How well do first-principles methods describe rock-salt LaSe (Fm-3m)?

Electron-phonon coupling. Calculations give 0.372 with PBEsol, 0.36 with linear response in PBEsol, 0.459 with r²SCAN and 0.46 with linear response in r²SCAN. In the lab it is 0.42 (by McMillan's formula, quoted in Table S2 with specific-heat data).

Volume. Calculations give 27.34 Å³/atom with AM05, 28.45 Å³/atom with PBE, 26.72 Å³/atom with LDA, 27.83 Å³/atom with vdW-DF3-opt2, 28.92 Å³/atom with BEEF-vdW, 28.33 Å³/atom with PET-OMATPES (a learned potential that was trained on r²SCAN), at its own relaxed structure and not DFT's, 28.18 Å³/atom with r²SCAN0, 28.04 Å³/atom with PBE0, 29.41 Å³/atom with B3LYP, 28.43 Å³/atom with PET-OMat-S (machine-learned potential), 28.01 Å³/atom with r²SCAN+D3, 28.46 Å³/atom with r²SCAN, 27.27 Å³/atom with PBEsol and 27.88 Å³/atom with HSE06. In the lab it is 27.82 Å³/atom (diffraction), 27.60 Å³/atom (diffraction) and 27.65 Å³/atom (diffraction).

Superconducting temperature. Calculations give 0.6 K with r²SCAN, by Allen and Dynes formula, 0.59 K with r²SCAN, by McMillan's formula, 0.6 K with isotropic Eliashberg theory in r²SCAN, 0.52 K with r²SCAN, 0.1 K with anisotropic Eliashberg theory in PBEsol and 0 K with isotropic Eliashberg theory in PBEsol. Experiment gives 1.02 K (NaCl type).

Band gap. Calculations give 0.00 eV with PBE+D3(BJ), 0.00 eV with MS2, 0.00 eV with PBE+D3, 0.00 eV with PBEsol, 0.00 eV with rev-vdW-DF2, 0.00 eV with HSE06, 0.00 eV with rSCAN, 0.00 eV with HSEsol, 0.00 eV with PBE, 0.00 eV with BLYP, 0.00 eV with PW91+SOC, 0.00 eV with AM05, 0.00 eV with LDA and 0.00 eV with r²SCAN. Experiment gives 0 eV (NaCl type, a metal, no gap).

Entropy at 300 K. Calculations give 79.78 J/(K mol LaSe) with PBEsol, 84.38 J/(K mol LaSe) with PET-OMAD-S (machine-learned potential) and 78.86 J/(K mol LaSe) with LDA. Measurements give 19.4 cal/(mol K) (standard entropy, 298 K).

Bulk modulus. Calculations give 76 GPa with r²SCAN+rVV10, 78.07 GPa with PBEsol, 71.87 GPa with CHGNet 0.3.0 (machine-learned potential), 83.57 GPa with LDA, 67.21 GPa with MACE-MPA-0 (machine-learned potential), 85.52 GPa with PET-OMAD-S (machine-learned potential), 73.07 GPa with r²SCAN, 69.38 GPa with PBE, 75.15 GPa with SevenNet-l3i5 (machine-learned potential) and 76.86 GPa with PET-MAD-S 1.6 (machine-learned potential). Experiment gives 74 GPa.